Simulation summary

1. HfCo5 (space group P6/mmm): DFT (r2SCAN) width of the hyperbolic frequency range 0.00 eV, avg. Im ε$_{inter}$ for λ from 800 to 2500 nm 53
2. Zn2TeSe (space group P3m1), (11-20) surface, ending in Zn2TeSe over Zn2TeSe: r2SCAN+rVV10 surface formation energy 0.37 J m⁻²
3. NiNb$_{2}$O$_{6}$ (space group Pbcn): r2SCAN+U shear modulus 76.3 GPa, Young's modulus 199 GPa, lateral contraction ratio ν 0.30, density ρ 5.61 g/cc, K 166 GPa, A$_{U}$ 0.18
4. Mn6O7F5 (space group P1): r2SCAN+U net spin moment 0.83 μB/atom
5. Ti$_{2}$AuAl$_{3}$ (space group R$\bar{3}$m): DFT (r2SCAN) lightness in the CIE L*a*b* color space 77, CIE a* 0.00, yellowness (b*) 9, CIELAB chroma C* 9
6. GaRuO$_{4}$ (space group P2$_{1}$/c): DFT (r2SCAN) hole mass along the b-axis 1.9 m_e, m$_{h}$* (12° from a) 4.2 m_e, hole effective mass at 12° from the c* axis 5.7 m_e
7. InCl$_{2}$Br (space group C2/m): r2SCAN+D3(BJ) max. Γ phonon freq. (computed cell) 282.0 1/cm
8. MgUCl$_{6}$ (space group C2/m): r2SCAN+rVV10 hull distance 57 meV/atom, cohesive energy E$_{c}$ 4.12 eV per atom, density ρ 3.72 g/cc
9. CsPbMn2Cl8 (space group P-3): r2SCAN+U+rVV10 Mn 3d-band center vs. VBM (occupied states) -2.69 eV, number of electrons in occupied 3p states per Cl atom 5.5, Cl 3p-band center vs. VBM (occupied states) -2.03 eV
10. CaCuAs$_{2}$ (space group Cmcm): DFT (r2SCAN) density of states at the Fermi level 0.27 per eV per atom
11. La$_{4}$CoAg$_{2}$ (space group C2/m): vdW-DF3-opt2 computed VBM–CBM gap 0.00 eV
12. tetragonal In$_{2}$S$_{3}$, N$_{\mathrm{S}}$ defect, Wyck. 16h, x/a = 0, y/b = 0.01, z/c = 0.75, allowed chemical potentials that minimize the defect's E$_{f}$: r2SCAN with HSE06 band edges E$_{f}$(q = +3, E$_{F}$ = E$_{VBM}$) 0.56 eV, E$_{f}$(q = +2, E$_{F}$ = E$_{VBM}$) 1.27 eV, E$_{f}$(q = -1, E$_{F}$ = E$_{VBM}$) 3.67 eV
13. ScMg$_{12}$ (space group I4/mmm): DFT (r2SCAN) Sc 3d PDOS at E$_{F}$ (states/eV/Sc atom) 1.59
14. orthorhombic LaInO$_{3}$: BEEF-vdW E$_{form}$ -2.53 eV per atom
15. PdPt$_{7}$Ge$_{2}$ (space group Cm): DFT (PBEsol) lowest zone-center optical phonon frequency (negative if imaginary) 49.99 1/cm
16. pre-perovskite PbTiO$_{3}$: DFT (r2SCAN) K/μ 1.61, compressional wave velocity 4.25 km s⁻¹, shear-wave speed c$_{s}$ 2.48 km s⁻¹, average sound velocity 2.75 km s⁻¹, T$_{D}$ 334 K, κ$_{L}$,min 0.85 W/m-K; vs experiment: PbTiO3 (P4mm): Debye temperature 337 K (polycrystal, calorimetric, specific heat)
17. AlVO$_{4}$ (space group Cmcm), electrons in the conduction band: HSE06 + SOC max. power factor/τ (T = 300 K) 28 ×10¹⁰ W/(m K² s), max. power factor/τ (T = 600 K) 38 ×10¹⁰ W/(m K² s), max. power factor/τ (T = 900 K) 35 ×10¹⁰ W/(m K² s)
18. InGeS$_{3}$ (space group P$\bar{3}$1m): r2SCAN+D3(BJ)-ATM E$_{form}$ -0.63 eV per atom
19. Y6Au5Ga (space group Immm): DFT (r2SCAN) bulk modulus K 90 GPa
20. Sr2ZnP2 (space group Cmc21), C on P's site, site 4a at 0 0.17 0.72, in the growth that favours it most: r2SCAN+rVV10 with HSE06 band edges midgap formation energy 2.34 eV
21. ordered Mg$_{0.25}$Cd$_{0.5}$Zn$_{0.25}$O (space group Imma): DFT (r2SCAN) shear modulus 65.0 GPa, Young's modulus 172 GPa, lateral contraction ratio ν 0.32, density ρ 6.98 g/cc, K 161 GPa, A$_{U}$ 0.16
22. LaY$_{3}$Sc$_{4}$O$_{12}$ (space group Pm): DFT (r2SCAN) computed minimum vertical gap between the valence and conduction bands 4.84 eV
23. Ba$_{4}$LaO$_{5}$(100) slab (space group I4), 4.3 Å thick film: HSEsol density of electronic states g(E) within roughly 0.2 eV on either side of the Fermi level 0.242 states/eV per atom
24. Tl$_{3}$(B$_{12}$H$_{12}$)Cl (space group R$\bar{3}$m): DFT (r2SCAN) avg. Bader vol. (Tl) 31.1 Å³, avg. Bader vol. (B) 6.5 Å³, avg. Bader vol. (H) 9.4 Å³, avg. Bader vol. (Cl) 33.9 Å³
25. ordered W$_{0.25}$Mo$_{0.75}$Te$_{0.5}$Se$_{1.5}$ (space group P$\bar{6}$m2), at a temperature of 300 K: r2SCAN+rVV10 phononic part of the thermal conductivity 28 W/m-K, κ$_{L}$ (isotopically pure) 30 W/m-K, phonon thermal conductivity κ$_{ph}$ in grains of size 100 nm 12 W/m-K, phononic thermal diffusivity 16 mm²/s, isochoric heat capacity Cv 1.76 MJ/(m³ K), heat-capacity-weighted anharmonic phonon linewidth as a percentage of frequency 0.33
26. Li$_{4}$Nd$_{3}$Ge$_{4}$(011) slab (space group Immm), top layer LiNd, then Ge: DFT (r2SCAN) azimuthally averaged tensile surface stress 0.6 N/m
27. Hg$_{3}$HfSe$_{2}$Cl$_{6}$ (space group P2$_{1}$/c): r2SCAN+rVV10 electron effective mass along [010] 0.83 m_e, electron effective mass in a direction tilted 2 degrees from the c axis 0.91 m_e, m$_{e}$* at 2° from the (100) plane normal 1.2 m_e
28. β-Y$_{5}$Mg$_{24}$(110) slab, top layer 2 Mg, then YMg$_{2}$: DFT (r2SCAN) azimuthally averaged tensile surface stress 0.3 N/m
29. CaLaB5O10 (space group P21/c): DFT (r2SCAN) m$_{h}$* (15° from a) 9.8 m_e, hole mass along the b-axis 25 m_e, hole effective mass at 15° from the c* axis 30 m_e
30. Cu$_{3}$Ti$_{4}$TaO$_{12}$ (space group P6$_{3}$/mcm): the study of doping limits (r2SCAN, against HSE06's band edges) Fermi-level limit for hole doping, measured upward from the top of the valence band 0.78 eV
31. Sr$_{8}$Cr$_{7}$O$_{28}$(SO$_{4}$) (space group P1): an optimally tuned hybrid with spin-orbit coupling computed VBM–CBM gap 5.83 eV
32. Ba$_{2}$Ag$_{12}$Al$_{5}$ (space group R$\bar{3}$m): DFT (r2SCAN) mean net atomic charge of Ba from Bader analysis 1.27 e, mean net atomic charge of Ag from Bader analysis -0.54 e, mean net atomic charge of Al from Bader analysis 0.80 e